Simulation summary

an optimally tuned hybrid predicts that LiBPO4F in Cc has a calculated band-gap energy of 11.4 eV. r2SCAN+rVV10 gives PtSeS in R3m a calculated band-gap energy of 0.8 eV. r²SCAN predicts that orthorhombic HfPdSi in Pnma has a calculated band-gap energy of 0.0 eV. PBEsol gives cubic MgZr₃N in Pm3̄m a calculated band-gap energy of 0.0 eV. r²SCAN predicts that tetragonal AgAl₄ in I4/mmm has a calculated band-gap energy of 0.0 eV. LDA (VWN) gives tetragonal Zr₂Ni in I4/mcm a calculated band-gap energy of 0.0 eV. As measured, Zr2Ni (I4/mcm) has a band gap of 0 eV (a metal, no gap). HSE06 gives tetragonal La₃O₄Cl in P4/mmm a calculated band-gap energy of 3.9 eV. PBE predicts that orthorhombic ZrNbCo in Fddd has a calculated band-gap energy of 0.0 eV. HSE06 gives trigonal K₂PtC₂ in P3̄m1 a calculated band-gap energy of 1.6 eV. HSE06@PBE gives tetragonal InBN₂ in P4̄m2 (-1% biaxial strain in the (110) plane) a calculated band-gap energy of 2.0 eV. r²SCAN gives YCo3C in Pm-3m a calculated band-gap energy of 0.0 eV. HSE06 predicts that orthorhombic Na₂Ca₃AuSb₃ in Amm2 has a calculated band-gap energy of 0.7 eV. HSE06+D3 predicts that orthorhombic PbBiO₂Cl in Cmcm has a calculated band-gap energy of 3.0 eV. Experimentally, it has an optical gap of 2.45 eV (at an unstated temperature, by diffuse reflectance, on a powder). HSE06@PBE gives hexagonal LiNbO₂ in P6₃/mmc (+1.5% biaxial strain in the (0001) plane, other dimensions held) a calculated band-gap energy of 2.3 eV. r2SCAN+rVV10 gives tetragonal H₂O in I4₁/amd a calculated band-gap energy of 6.2 eV. Experiment gives H2O (ice, P63/mmc) an optical gap of 7.4 eV (ultraviolet absorption edge). HSE06 predicts that orthorhombic Ba₂Lu₂S₅ in Amm2 has a calculated band-gap energy of 1.7 eV.